DFT results

formula & symmetry & system & experiment & method & remark & result \\
\hline
LaPd$_6$Pt$_6$ & No. 71 & - & - & r²SCAN & - & energy above the convex hull 34 meV per atom; cohesive energy of the solid 5.18 eV/atom; total DOS at the Fermi energy 1.16 per eV per atom; bare electronic specific heat coefficient γ 35.5 mJ/(mol K²); density 14.78 g/cm^3; formation energy with SOC -0.355 eV/atom \\
RhAl & P4/mmm & - & - & PBEsol & - & directionally averaged linear coefficient of thermal expansion (CTE) at 300 K 8.671 ppm/°C; Grüneisen constant γ at 300 K 1.957; constant-pressure heat capacity at 300 K 45.46 J/(mol K); entropy at 298.15 K 50.28 J/(mol K) \\
B2 ScAl & Pm-3m & - & - & PET-OMAD-S (machine-learned potential) & - & directionally averaged linear coefficient of thermal expansion (CTE) at 300 K 13.54 ppm/°C; Grüneisen constant γ at 300 K 1.508; constant-pressure heat capacity at 300 K 45.90 J/(mol K); entropy at 298.15 K 52.90 J/(mol K) \\
Y$_6$RuO$_{12}$ & No. 148 & - & - & r²SCAN & - & C$_v$(50 K) 53 J/(mol K); C$_v$(100 K) 156 J/(mol K); C$_v$(200 K) 306 J/(mol K); C$_v$(298 K) 378 J/(mol K); C$_v$(600 K) 446 J/(mol K); C$_v$(1000 K) 464 J/(mol K) \\
CdZnS$_2$ & No. 115 & - & - & a learned potential, harmonic, on a structure that the potential relaxed and DFT didn't & - & upper-to-lower edge frequency ratio of the lowest phonon band gap (machine-learning potential, 1 if no gap) 1.37; vibrational zero-point energy calculated with a machine learning force field 36.9 meV per atom; vibrational entropy at 298 K by a learned potential 128.8 J/(mol K) \\
InAl$_2$SbAs$_2$ & No. 156 & - & - & r²SCAN & - & lowest zone-centre optic mode frequency (negative when imaginary) 48.55 cm-1; directionally averaged linear coefficient of thermal expansion (CTE) at 300 K 4.761 ppm/°C; basal-plane linear expansion coefficient α$_⊥$ at 300 K 4.850 ppm/°C; CTE ∥ c at 300 K 4.585 ppm/°C; Grüneisen constant γ at 300 K 0.624; constant-pressure heat capacity at 300 K 137.58 J/(mol K) \\
manganese tetraboride (MnB4) & No. 58 & +0.75% uniaxial strain parallel to [100] & - & PBEsol+DMFT & - & Sommerfeld parameter γ 8.855 mJ/(mol K²) \\
Pd$_3$PtB & No. 74 & - & - & r²SCAN & - & energy above the convex hull 0.0 meV per atom; cohesive energy of the solid 5.07 eV/atom; total DOS at the Fermi energy 0.33 per eV per atom; bare electronic specific heat coefficient γ 3.85 mJ/(mol K²); density 12.67 g/cm^3; formation energy with SOC -0.229 eV/atom \\
TiHfZr2 & P4/mmm & - & - & PBEsol+DMFT & - & Sommerfeld parameter γ 16.232 mJ/(mol K²) \\
Th$_5$Pb$_4$ & No. 193 & - & - & r²SCAN & - & energy above the convex hull 0.0 meV per atom; cohesive energy of the solid 5.06 eV/atom; total DOS at the Fermi energy 0.64 per eV per atom; bare electronic specific heat coefficient γ 13.50 mJ/(mol K²); density 11.88 g/cm^3; formation energy with SOC -0.541 eV/atom \\
sodium octahydrotriborate (NaB3H8) & No. 31 & - & - & r²SCAN+rVV10 & - & vibrational entropy at 50 K 11 J/(mol K); vibrational entropy at 100 K 37 J/(mol K); vibrational entropy at 200 K 85 J/(mol K); vibrational entropy at 298 K 125 J/(mol K); vibrational entropy at 600 K 230 J/(mol K); vibrational entropy at 1000 K 338 J/(mol K) \\
PtNi$_5$ & No. 164 & (10-10) face, 4.4 Å thick film & - & PBEsol+DMFT & - & Sommerfeld parameter γ 201.24 mJ/(mol K²) \\
Ti$_2$I$_5$Br & No. 38 & - & - & PBEsol+DMFT & - & Sommerfeld parameter γ 53.088 mJ/(mol K²) \\
ScNiPtSn & No. 216 & - & - & r²SCAN & - & energy above the convex hull 96 meV per atom; cohesive energy of the solid 5.14 eV/atom; total DOS at the Fermi energy 0.53 per eV per atom; bare electronic specific heat coefficient γ 5.00 mJ/(mol K²); density 10.53 g/cm^3; formation energy with SOC -0.719 eV/atom \\
Mn$_2$(SO$_4$)(OH)$_2$ & No. 15 & - & - & r²SCAN+U & - & C$_v$(50 K) 31 J/(mol K); C$_v$(100 K) 76 J/(mol K); C$_v$(200 K) 135 J/(mol K); C$_v$(298 K) 172 J/(mol K); C$_v$(600 K) 224 J/(mol K); C$_v$(1000 K) 246 J/(mol K) \\
Nb4GeB2P & P-6m2 & - & - & r²SCAN & - & energy above the convex hull 68 meV per atom; cohesive energy of the solid 6.43 eV/atom; total DOS at the Fermi energy 0.39 per eV per atom; bare electronic specific heat coefficient γ 7.28 mJ/(mol K²); density 7.09 g/cm^3 \\
CaHoNi$_2$As$_2$ & No. 194 & - & - & r²SCAN+DMFT at 600 K with a fixed double counting & 4f levels left out & magnetic-ion contribution to the states at the poorer edge of the DMFT gap (0 if there is no gap or a wide band sets it) 0.00 %; electronic heat capacity coefficient by DMFT 4.464 mJ/(mol K²) \\
K$_3$SbSe$_3$ & No. 198 & - & - & r²SCAN+rVV10 & - & vibrational entropy at 50 K 56.7 J/(mol K); vibrational entropy at 100 K 135.8 J/(mol K); vibrational entropy at 200 K 242.2 J/(mol K); vibrational entropy at 298 K 308.7 J/(mol K); vibrational entropy at 600 K 429.1 J/(mol K); vibrational entropy at 1000 K 517.3 J/(mol K) \\
FeIn & No. 123 & - & - & PBEsol+DMFT & - & Sommerfeld parameter γ 39.42 mJ/(mol K²) \\
CoPt$_3$ & No. 129 & - & - & PBEsol+DMFT & - & Sommerfeld parameter γ 59.92 mJ/(mol K²) \\
Cu$_3$SbSe$_4$ & No. 31 & - & Cu3SbSe4 (I-42m): formation enthalpy -178.6 kJ/mol, or -0.2314 eV/atom (powder, 298 K, EMF); Cu3SbSe4 (sphalerite): density 6 g/cm³ (experimental) & r²SCAN & - & energy above the convex hull 10 meV per atom; cohesive energy of the solid 3.26 eV/atom; total DOS at the Fermi energy 0.25 per eV per atom; bare electronic specific heat coefficient γ 4.64 mJ/(mol K²); density 5.77 g/cm^3; formation energy with SOC -0.220 eV/atom \\
TaVO4 & P2/c & - & - & r²SCAN+U & - & C$_v$(50 K) 12.0 J/(mol K); C$_v$(100 K) 38.4 J/(mol K); C$_v$(200 K) 85.2 J/(mol K); C$_v$(298 K) 111.0 J/(mol K); C$_v$(600 K) 137.4 J/(mol K); C$_v$(1000 K) 145.2 J/(mol K) \\
Ti$_6$Cr$_7$ & No. 166 & - & - & r²SCAN & - & energy above the convex hull 137 meV per atom; cohesive energy of the solid 3.90 eV/atom; total DOS at the Fermi energy 0.83 per eV per atom; bare electronic specific heat coefficient γ 25.3 mJ/(mol K²); density 6.01 g/cm^3 \\
TiV$_3$ & No. 225 & - & V0.75Ti0.25 (alloy, bcc, Im-3m): Sommerfeld coefficient 10.6 mJ/(mol K²) (normal state) & r²SCAN & - & energy above the convex hull 21 meV per atom; cohesive energy of the solid 4.67 eV/atom; total DOS at the Fermi energy 1.18 per eV per atom; bare electronic specific heat coefficient γ 11.16 mJ/(mol K²); density 5.59 g/cm^3 \\